Calculated properties

* KCuGaF6 [#99]: r2SCAN meta-GGA mass per unit volume 3.83 g/cm3, decomposition energy (negative if stable) 38 meV/atom, cohesion energy 4.02 eV atom⁻¹
* VMo2P [I-42m]: r2SCAN meta-GGA decomposition energy (negative if stable) -1 meV/atom, Fermi-level density of states 0.48 per eV per atom
* YGaN2 [#115]: DFT-LDA directionally averaged hole effective mass (harmonic mean) 1.360 mₑ
* AuIrF8 [#113]: DFT (PBE) formation energy per atom -1.31 eV atom⁻¹
* Be [#194], biaxial ε∥ = -0.75%, (10-10) plane: DFT (PBEsol) cell volume per atom 7.7 Å³/atom [measured: unstrained Be (P63/mmc): volume 8.11 Å³/atom (diffraction)]
* Na6Se2O8FCl [#225]: DFT (PBEsol) Poisson's ratio νH in the Hill approximation 0.254, polycrystalline longitudinal elastic wave velocity vl 5.033 km s⁻¹, aggregate shear-wave velocity VS 2.889 km s⁻¹, ΘD (elastic) 381.3 K
* Au4TlIn4 [#97]: r2SCAN meta-GGA theoretical electronic band gap 0.00 eV
* rutile OsO2, external pressure of 5 GPa: PET-OMAD-S (machine-learned potential) c44 88.10 GPa, Poisson's ratio νH in the Hill approximation 0.385